Computed values

* CdNi [Fd-3m, #227]: r²SCAN bulk modulus 106 GPa
* In12AgLa4 [Im-3m, #229]: r²SCAN bulk modulus 59 GPa
* Nb3HfB4 [Pmm2, #25]: r²SCAN bulk modulus 252 GPa
* rock-salt SmS [Fm-3m], 4f electrons in the valence: B3LYP bulk modulus 47 GPa; vs measured: bulk modulus 50.3 GPa
* Zn2P4O12·8H2O [P-1]: r²SCAN bulk modulus 38 GPa
* α-PbO2-type GeO2: r²SCAN bulk modulus 263 GPa; vs measured: bulk modulus 256 GPa (powder, diamond-anvil X-ray diffraction)
* Zr4Mg3 [I4/mmm, #139]: r²SCAN bulk modulus 60 GPa
* Al6Ni4BeSiO16 [I-42d, #122]: r²SCAN bulk modulus 222 GPa
* PdSnS3 [C2/m]: r2SCAN+rVV10 bulk modulus 29 GPa
* BaSiP2 [C2/c, #15]: r2SCAN+rVV10 bulk modulus 60 GPa
* WO3 [P-3c1, #165]: r²SCAN bulk modulus 133 GPa; vs measured: WO3 (P21/c): bulk modulus 27 GPa
* Zn2Au5PdCa8 [Fmm2, #42]: MACE-MPA-0 (machine-learned potential) bulk modulus 41 GPa
* GaZn6Ru2 [C2/m, #12]: r²SCAN bulk modulus 137 GPa
* Sn2Rh2La [P4/nmm, #129]: r²SCAN bulk modulus 119 GPa
* Zn16RhLa2 [R3m, #160]: r²SCAN bulk modulus 90 GPa
* LiSb3O8 [P21/c]: r²SCAN bulk modulus 152 GPa
* AuAgPd6 [C2/m, #12]: r²SCAN bulk modulus 168 GPa
* MoAu3 [Pmmn]: EAM (force field) bulk modulus 155 GPa
* AuS2Cl [C2221]: PET-OMat-S+D3(BJ) (machine-learned potential) bulk modulus 19 GPa
* cubic Laves phase Ir2Sc, on the lattice of UIr2: GGA-PBEsol bulk modulus 194 GPa
* Fe2BeSi [P4/mmm, #123]: vdW-DF2 bulk modulus 192 GPa
* PbSr5Se6 [P-31m, #162]: PET-MAD-S 1.6 (machine-learned potential) bulk modulus 45 GPa
* Ba3Si2 [P43212]: r²SCAN bulk modulus 32 GPa
* Mo5GeB2 [I4/mcm, #140]: r²SCAN bulk modulus 272 GPa